First-principles data

## Gd2O3 (gadolinium oxide) (#206)
r²SCAN results
remark: the magnetic order is undecided
site magnetic moment (max.): 6.86 μ_B
magnetic polarization J: 0.00 T
energy of the lowest non-ferromagnetic order relative to the ferromagnetic state: -5 meV per magnetic atom

## TiNiGa (#189)
r²SCAN results
remark: the magnetic order is undecided
site magnetic moment (max.): 0.20 μ_B
magnetic polarization J: 0.10 T
magnitude of the spin polarization at the Fermi level: 55 %
energy of the lowest non-ferromagnetic order relative to the ferromagnetic state: 2 meV per magnetic atom

## PbFe5(HSO4)7(SO4)5 (#1)
r2SCAN+U+rVV10 results
site magnetic moment (max.): 4.06 μ_B
magnetic polarization J: 0.07 T

## FeCmO3 (#161)
r2SCAN+U results
site magnetic moment (max.): 6.38 μ_B
magnetic polarization J: 0.00 T
energy of the lowest non-ferromagnetic order relative to the ferromagnetic state: -143 meV per magnetic atom

## AlWO5 (#113)
r2SCAN+rVV10 results
site magnetic moment (max.): 0.56 μ_B
magnetic polarization J: 0.00 T
energy of the lowest non-ferromagnetic order relative to the ferromagnetic state: -19 meV per magnetic atom

## CaLaNiN2 (#107)
GGA-PBEsol results
remark: the magnetic order is undecided
site magnetic moment (max.): 0.57 μ_B
magnetic polarization J: 0.15 T
magnitude of the spin polarization at the Fermi level: 85 %
energy of the lowest non-ferromagnetic order relative to the ferromagnetic state: 0.0 meV per magnetic atom

## Mn2NF3 (#216)
r2SCAN+U+rVV10 results
site magnetic moment (max.): 3.43 μ_B
magnetic polarization J: 1.05 T
magnitude of the spin polarization at the Fermi level: 100 %
energy of the lowest non-ferromagnetic order relative to the ferromagnetic state: 21 meV per magnetic atom

## L12 trititanium aluminide (#221)
r²SCAN results
site magnetic moment (max.): 0.45 μ_B
magnetic polarization J: 0.00 T
magnitude of the spin polarization at the Fermi level: 0.00 %
energy of the lowest non-ferromagnetic order relative to the ferromagnetic state: -5 meV per magnetic atom

## pyrochlore Ca2Ir2O7
r2SCAN+rVV10 results
site magnetic moment (max.): 0.19 μ_B
magnetic polarization J: 0.08 T
magnitude of the spin polarization at the Fermi level: 52 %
energy of the lowest non-ferromagnetic order relative to the ferromagnetic state: 4 meV per magnetic atom

## BaMgCo4P4 (#123)
r2SCAN+rVV10 results
remark: the magnetic order is undecided
site magnetic moment (max.): 0.56 μ_B
magnetic polarization J: 0.00 T
magnitude of the spin polarization at the Fermi level: 0.00 %
energy of the lowest non-ferromagnetic order relative to the ferromagnetic state: -2 meV per magnetic atom

## Fe4ZnSi3 (Im-3m)
GGA-PBEsol results
site magnetic moment (max.): 0.20 μ_B
magnetic polarization J: 0.11 T
magnitude of the spin polarization at the Fermi level: 50 %
energy of the lowest non-ferromagnetic order relative to the ferromagnetic state: 4 meV per magnetic atom

## CrIrO4 (#109)
r²SCAN results
remark: the magnetic order is undecided
site magnetic moment (max.): 2.01 μ_B
magnetic polarization J: 0.21 T
magnitude of the spin polarization at the Fermi level: 1 %
energy of the lowest non-ferromagnetic order relative to the ferromagnetic state: 2 meV per magnetic atom

## FeGa2 (#70)
r²SCAN results
site magnetic moment (max.): 2.18 μ_B
magnetic polarization J: 0.00 T
energy of the lowest non-ferromagnetic order relative to the ferromagnetic state: -213.1 meV per magnetic atom

## Fe2AlB2 (Cmmm)
r²SCAN results
site magnetic moment (max.): 1.56 μ_B
magnetic polarization J: 0.77 T
magnitude of the spin polarization at the Fermi level: 77 %
energy of the lowest non-ferromagnetic order relative to the ferromagnetic state: 15 meV per magnetic atom
experiment: ordered moment 1.19 μB (powder, for Fe, 2 K, saturation magnetization per Fe atom), saturation moment per atom 0.48 μB (2 K, saturation magnetisation)

## KSr3Ir2Ta2O12 (#86)
r²SCAN results
site magnetic moment (max.): 0.23 μ_B
magnetic polarization J: 0.05 T
magnitude of the spin polarization at the Fermi level: 75 %
energy of the lowest non-ferromagnetic order relative to the ferromagnetic state: 7 meV per magnetic atom

## OsNbO4 (#7)
r²SCAN results
site magnetic moment (max.): 0.34 μ_B
magnetic polarization J: 0.00 T
magnitude of the spin polarization at the Fermi level: 0.00 %
energy of the lowest non-ferromagnetic order relative to the ferromagnetic state: -24.2 meV per magnetic atom

## ZnMnO2 (#33)
r2SCAN+U results
site magnetic moment (max.): 4.03 μ_B
magnetic polarization J: 0.00 T
energy of the lowest non-ferromagnetic order relative to the ferromagnetic state: -78 meV per magnetic atom

## CuV5O12 (#12)
r²SCAN results
site magnetic moment (max.): 0.94 μ_B
magnetic polarization J: 0.13 T

## YNiTiS5 (P3)
r2SCAN+rVV10 results
remark: the magnetic order is undecided
site magnetic moment (max.): 1.17 μ_B
magnetic polarization J: 0.01 T
magnitude of the spin polarization at the Fermi level: 7 %
energy of the lowest non-ferromagnetic order relative to the ferromagnetic state: 0.0 meV per magnetic atom

## Mg3VO4 (#166)
r²SCAN results
site magnetic moment (max.): 2.09 μ_B
magnetic polarization J: 0.00 T
energy of the lowest non-ferromagnetic order relative to the ferromagnetic state: -364 meV per magnetic atom

## Ba2CoO4 (#14)
r²SCAN results
site magnetic moment (max.): 2.90 μ_B
magnetic polarization J: 0.00 T
energy of the lowest non-ferromagnetic order relative to the ferromagnetic state: -12 meV per magnetic atom
experiment: ordered moment 2.69 μB (for Co, at 5 K, by neutron diffraction, on a single crystal)

## BaFe2S3 (#26)
r²SCAN results
site magnetic moment (max.): 3.10 μ_B
magnetic polarization J: 0.00 T
energy of the lowest non-ferromagnetic order relative to the ferromagnetic state: -194 meV per magnetic atom
experiment: BaFe2S3 (orthorhombic Cmcm spin ladder): ordered moment 1.29 μB (for Fe, neutron diffraction)

## D019 Co3Pt (P63/mmc)
r²SCAN results
site magnetic moment (max.): 2.05 μ_B
magnetic polarization J: 1.47 T
magnitude of the spin polarization at the Fermi level: 44 %
energy of the lowest non-ferromagnetic order relative to the ferromagnetic state: 97 meV per magnetic atom
experiment: saturation magnetisation 1.382 T (hexagonal)

## CaLaCrMoO6 (#7)
r²SCAN results
site magnetic moment (max.): 2.25 μ_B
magnetic polarization J: 0.10 T
energy of the lowest non-ferromagnetic order relative to the ferromagnetic state: -93 meV per magnetic atom

## BaCeAu4Ge4 (#99)
r²SCAN results
remark: the magnetic order is undecided
site magnetic moment (max.): 1.05 μ_B
magnetic polarization J: 0.00 T
magnitude of the spin polarization at the Fermi level: 0.00 %

## CoAlF5 (#71)
HSE results
site magnetic moment (max.): 2.62 μ_B
magnetic polarization J: 0.00 T
energy of the lowest non-ferromagnetic order relative to the ferromagnetic state: -2 meV per magnetic atom

## ZnCoFe2V2O10 (#31)
r2SCAN+U results
site magnetic moment (max.): 3.94 μ_B
magnetic polarization J: 0.00 T
energy of the lowest non-ferromagnetic order relative to the ferromagnetic state: -50 meV per magnetic atom

## Gd2IrO5 (#14)
r²SCAN results
remark: the magnetic order is undecided
site magnetic moment (max.): 6.84 μ_B
magnetic polarization J: 0.12 T
magnitude of the spin polarization at the Fermi level: 100 %
energy of the lowest non-ferromagnetic order relative to the ferromagnetic state: -3 meV per magnetic atom

## CoHfS3 (#166)
r2SCAN+rVV10 results
site magnetic moment (max.): 1.75 μ_B
magnetic polarization J: 0.00 T
energy of the lowest non-ferromagnetic order relative to the ferromagnetic state: -106 meV per magnetic atom

## Co2NbAl (#123)
r²SCAN results
site magnetic moment (max.): 1.35 μ_B
magnetic polarization J: 0.00 T
magnitude of the spin polarization at the Fermi level: 0.00 %
energy of the lowest non-ferromagnetic order relative to the ferromagnetic state: -8 meV per magnetic atom
experiment: Co2NbAl (Fm-3m): saturation moment per atom 0.3375 μB; Co2NbAl (Fm-3m): ordered moment 0.67 μB (for Co)

## U2ReIr3 (P63/mmc)
r²SCAN results
site magnetic moment (max.): 1.95 μ_B
magnetic polarization J: 0.43 T
magnitude of the spin polarization at the Fermi level: 16 %
energy of the lowest non-ferromagnetic order relative to the ferromagnetic state: 5 meV per magnetic atom

## GdV3O9 (#11)
r2SCAN+rVV10 results
site magnetic moment (max.): 6.86 μ_B
magnetic polarization J: 0.00 T
energy of the lowest non-ferromagnetic order relative to the ferromagnetic state: -1 meV per magnetic atom